Computed values

Compound  Space group  Case  Theory  Result  lab value
Au3 Cu1 Ni2 Pt6 Rh4  P1  -  PBEsol+DMFT  Sommerfeld parameter γ 75.17 mJ/(mol K²)  -
Nb2 Ni2 Zn1  P4/mbm  -  r2SCAN  energy above the ground-state hull 75 meV atom⁻¹; E$_{coh}$ 4.89 eV atom⁻¹; Fermi-level density of states 0.80 per eV per atom; bare Sommerfeld coefficient 9.40 mJ/(mol K²); ρ$_{calc}$ 8.52 g/cm3  -
Cd1 K2 Sn1  Cmcm  -  r2SCAN  C$_V$ at 50 K 62.8 J/(mol K); C$_V$ at 100 K 86.8 J/(mol K); C$_V$ at 200 K 96.0 J/(mol K); C$_V$ at 298 K 98.0 J/(mol K); C$_V$ at 600 K 99.2 J/(mol K); C$_V$ at 1000 K 99.6 J/(mol K)  -
Tl2Ni3Se4  Fmmm  -  r2SCAN  C$_V$ at 50 K 102.6 J/(mol K); C$_V$ at 100 K 160.2 J/(mol K); C$_V$ at 200 K 201.6 J/(mol K); C$_V$ at 298 K 213.3 J/(mol K); C$_V$ at 600 K 221.4 J/(mol K); C$_V$ at 1000 K 223.2 J/(mol K)  -
UIrSi3  I4mm  -  r2SCAN  energy above the ground-state hull 0.0 meV atom⁻¹; E$_{coh}$ 6.01 eV atom⁻¹; Fermi-level density of states 0.36 per eV per atom; bare Sommerfeld coefficient 4.25 mJ/(mol K²); ρ$_{calc}$ 9.96 g/cm3; heat of formation with spin-orbit effects included -0.680 eV atom⁻¹  Sommerfeld coefficient 31 mJ/(mol K²) (below 4 K, from the specific heat, on a single crystal)
CuAu4Si  P-1  -  r2SCAN  energy above the ground-state hull 36 meV atom⁻¹; E$_{coh}$ 3.71 eV atom⁻¹; Fermi-level density of states 0.26 per eV per atom; bare Sommerfeld coefficient 3.72 mJ/(mol K²); ρ$_{calc}$ 14.5 g/cm3; heat of formation with spin-orbit effects included -0.009 eV atom⁻¹  -
Mn3 Pt1 Rh2  P$\bar{3}$m1  -  r2SCAN  energy above the ground-state hull 9 meV atom⁻¹; E$_{coh}$ 4.91 eV atom⁻¹; Fermi-level density of states 0.29 per eV per atom; bare Sommerfeld coefficient 4.08 mJ/(mol K²); ρ$_{calc}$ 10.92 g/cm3; heat of formation with spin-orbit effects included -0.527 eV atom⁻¹  -
Au1 Cd2 Co2 Rh1 Ta2  P$\bar{4}$m2  superlattice, 2/2 stacking  PBEsol+DMFT  Sommerfeld parameter γ 33.280 mJ/(mol K²)  -
Ca2 Ir1 Pd3 Sb4  P$\bar{4}$m2  -  r2SCAN  energy above the ground-state hull 109 meV atom⁻¹; E$_{coh}$ 4.04 eV atom⁻¹; Fermi-level density of states 0.57 per eV per atom; bare Sommerfeld coefficient 13.5 mJ/(mol K²); ρ$_{calc}$ 8.02 g/cm3; heat of formation with spin-orbit effects included -0.660 eV atom⁻¹  -
Al3 Hf2 Ni1  R$\bar{3}$m  -  PBEsol+DMFT  Sommerfeld parameter γ 10.938 mJ/(mol K²)  -
Z phase (NbCrN)  -  -  PBEsol+DMFT  Sommerfeld parameter γ 2.976 mJ/(mol K²)  -
Na1 Pa2 Rb1 S5  I4/mcm  -  r2SCAN+rVV10  energy above the ground-state hull 39 meV atom⁻¹; E$_{coh}$ 5.24 eV atom⁻¹; Fermi-level density of states 0.19 per eV per atom; bare Sommerfeld coefficient 4.14 mJ/(mol K²); ρ$_{calc}$ 5.53 g/cm3; heat of formation with spin-orbit effects included -1.793 eV atom⁻¹  -
Hf2 Sc3 Si4  P4$_1$2$_1$2  -  r2SCAN  energy above the ground-state hull 26 meV atom⁻¹; E$_{coh}$ 5.66 eV atom⁻¹; Fermi-level density of states 0.61 per eV per atom; bare Sommerfeld coefficient 12.96 mJ/(mol K²); ρ$_{calc}$ 6.04 g/cm3; heat of formation with spin-orbit effects included -0.826 eV atom⁻¹  -
Ge1 Ni1 Zr1  P6$_3$mc  -  r2SCAN  energy above the ground-state hull 31 meV atom⁻¹; E$_{coh}$ 5.57 eV atom⁻¹; Fermi-level density of states 0.20 per eV per atom; bare Sommerfeld coefficient 1.41 mJ/(mol K²); ρ$_{calc}$ 7.76 g/cm3  -
rocksalt thorium monocarbide (ThC)  Fm$\bar{3}$m  -  r2SCAN  energy above the ground-state hull 0.0 meV atom⁻¹; E$_{coh}$ 7.19 eV atom⁻¹; Fermi-level density of states 0.40 per eV per atom; bare Sommerfeld coefficient 1.86 mJ/(mol K²); ρ$_{calc}$ 10.51 g/cm3; heat of formation with spin-orbit effects included -0.438 eV atom⁻¹  cohesive energy 1435 kJ/mol (heats of formation), Sommerfeld coefficient 2.92 mJ/(mol K²), density 10.67 g/cm³ (cubic, theoretical), formation enthalpy -29.6 kcal/mol (298.15 K, combustion calorimetry)
AuAl$_2$ alloyed with Ga at 6 of 14 Al positions  -  -  r2SCAN  excess volume relative to the pure elements 5.17 %; formation enthalpy -0.369 eV/atom; energy above competing phases 0.0041 eV/atom  -
Ba4 I2 Se1 Te1  P2/m  -  r2SCAN+rVV10  energy above the ground-state hull 6 meV atom⁻¹; E$_{coh}$ 4.07 eV atom⁻¹; Fermi-level density of states 0.46 per eV per atom; bare Sommerfeld coefficient 8.72 mJ/(mol K²); ρ$_{calc}$ 5.18 g/cm3; heat of formation with spin-orbit effects included -1.933 eV atom⁻¹  -
Cr1 Se1 Te1  P3m1  -  r2SCAN+rVV10  energy above the ground-state hull 75 meV atom⁻¹; E$_{coh}$ 3.50 eV atom⁻¹; Fermi-level density of states 0.43 per eV per atom; bare Sommerfeld coefficient 3.00 mJ/(mol K²); ρ$_{calc}$ 6.14 g/cm3; heat of formation with spin-orbit effects included -0.518 eV atom⁻¹  -
Ca3 Hg1 O4  Pmmn  -  a learned potential, harmonic, at constant volume, without any electrons' part, on a structure that the potential relaxed and DFT didn't  constant-volume heat capacity C$_V$ at 298 K (MLIP, harmonic approximation) 168.0 J/(mol K)  -
Mg1 Sb2 Zr6  P$\bar{6}$2m  -  r2SCAN  energy above the ground-state hull 94 meV atom⁻¹; E$_{coh}$ 4.97 eV atom⁻¹; Fermi-level density of states 0.63 per eV per atom; bare Sommerfeld coefficient 13.23 mJ/(mol K²); ρ$_{calc}$ 6.62 g/cm3; heat of formation with spin-orbit effects included -0.418 eV atom⁻¹  -
Hf1 Ni1 Pd1 Pt1  Pmmm  lattice parameters set to HfRhPtPd values  PBEsol+DMFT  Sommerfeld parameter γ 2.176 mJ/(mol K²)  -
Hf2 Mg1 N1 Zr1  P4/mmm  -  r2SCAN  energy above the ground-state hull 100 meV atom⁻¹; E$_{coh}$ 5.72 eV atom⁻¹; Fermi-level density of states 0.57 per eV per atom; bare Sommerfeld coefficient 6.75 mJ/(mol K²); ρ$_{calc}$ 9.01 g/cm3; heat of formation with spin-orbit effects included -0.741 eV atom⁻¹  -
TiMn2Pt  P4/mmm  -  r2SCAN  energy above the ground-state hull 0.0 meV atom⁻¹; E$_{coh}$ 4.77 eV atom⁻¹; Fermi-level density of states 0.48 per eV per atom; bare Sommerfeld coefficient 4.56 mJ/(mol K²); ρ$_{calc}$ 9.91 g/cm3; heat of formation with spin-orbit effects included -0.557 eV atom⁻¹  -
Sc2ZnB6  P6/mmm  temperature: 300  PET-OMAD, anharmonic (SCPH), at 300 K, on a structure that the potential relaxed and DFT didn't  mean atomic volume at 300 K by SCPH with a machine-learned force field (MLFF) 9.65 A^3/atom; S$_{vib}$ (300 K, SCPH, MLIP) 127.8 J/(mol K)  -